First-principles data

r2SCAN predicts that bismuth oxyselenide (#139) (-3% biaxial strain in the (110) plane) has a lowest q = 0 optical phonon frequency ν$_{opt}$ (minus sign if imaginary) of 36.61 cm-1, a lattice thermal conductivity at 300 K, averaged over x, y and z of 3.211 W/(m K), a phonon thermal conductivity κ$_{ph}$ in the plane normal to c at 300 K of 3.910 W/(m K), a phonon thermal conductivity along the c-axis at 300 K of 1.813 W/(m K) and a mean κ$_{lat}$ of the monoisotopic crystal at T = 300 K of 3.240 W/(m K). In experiments on unstrained Bi2O2Se (I4/mmm), the thermal conductivity is 1 W/(m K) (polycrystal, 295 K, measured total). In experiments on unstrained Bi2O2Se (I4/mmm), the thermal conductivity is 1.74 W/(m K) (single crystal, in the basal plane, 300 K, frequency-domain thermoreflectance) and the thermal conductivity is 0.92 W/(m K) (single crystal, along c, 300 K, frequency-domain thermoreflectance).